{"formula": "GeIn3PtRhY3", "sg": "#174", "xc": "r2SCAN", "mean Bader charge on yttrium atoms [e]": 1.70, "mean Bader charge on rhodium atoms [e]": -1.39, "mean Bader charge on platinum atoms [e]": -2.02, "mean Bader charge on indium atoms [e]": -0.03, "mean Bader charge on germanium atoms [e]": -1.59}
{"formula": "O6PuRb6", "sg": "#148", "xc": "r2SCAN", "me* (∥ ab) [m₀]": 33}
{"formula": "CaO4Zn3", "sg": "#166", "xc": "PBEsol", "calculated electronic band gap [eV]": 1.63}
{"formula": "Cu5Mn", "sg": "#12", "xc": "r2SCAN", "average Bader volume per Mn atom [Å³]": 11.1, "average Bader volume per Cu atom [Å³]": 12.2}
{"formula": "CdZn6O7", "sg": "R3m", "xc": "PBEsol", "lowest optical phonon frequency at Γ (imaginary shown as negative) [1/cm]": 30.15, "average κL at 300 K [W m⁻¹ K⁻¹]": 14.11, "in-plane (⊥ c) lattice thermal conductivity at 300 K [W m⁻¹ K⁻¹]": 17.14, "c-axis lattice thermal conductivity at 300 K [W m⁻¹ K⁻¹]": 8.069, "orientation-averaged phonon thermal conductivity at 300 K for isotopically pure material [W m⁻¹ K⁻¹]": 15.09}
{"formula": "AlO6Sc2V", "sg": "#146", "xc": "r2SCAN", "density of states N(E) averaged over approximately EF ± 0.2 eV [states/eV per atom]": 0.622, "degree of spin polarisation around EF [%]": 100, "highest spin moment of any atom [Bohr magnetons]": 1.813}
{"formula": "ordered Sb2Se1.5S1.5", "sg": "#26", "case": "interstitial Se (Se_i)", "xc": "r2SCAN+rVV10 with HSE06 band edges", "remark": "further charges may be stable", "(4+/3+) level relative to the valence band maximum [eV]": 0.08, "(4+/3+) level's depth below the conduction band minimum [eV]": 1.41, "(3+/0) level relative to the valence band maximum [eV]": 0.54, "(3+/0) level's depth below the conduction band minimum [eV]": 0.95}
{"formula": "CsH", "sg": "#194", "xc": "PBEsol", "εs": 7.8}
{"formula": "AlCu2Mg2", "sg": "#71", "xc": "r2SCAN", "ΔHf [eV atom⁻¹]": -0.15}
{"formula": "LiMnFeF6", "sg": "P321", "xc": "r2SCAN+U", "average Bader volume per Li atom [Å³]": 2.8, "average Bader volume per Mn atom [Å³]": 9.8, "average Bader volume per Fe atom [Å³]": 7.3, "average Bader volume per F atom [Å³]": 13.5}
{"formula": "InSi2Y2", "sg": "#127", "xc": "r2SCAN", "Y 4d partial density of states at the Fermi level per eV per Y atom": 0.38, "In 5s partial density of states at the Fermi level per eV per In atom": 0.18, "In 5p partial density of states at the Fermi level per eV per In atom": 0.13, "Si 3p partial density of states at the Fermi level per eV per Si atom": 0.14}
{"formula": "wurtzite InSb", "sg": "#186", "xc": "PET-OMat-S+D3(BJ) (machine-learned potential)", "volume per atom [Å³/atom]": 35.1, "experiment": "InSb (F-43m): volume = 33.98 Å³/atom (diffraction)"}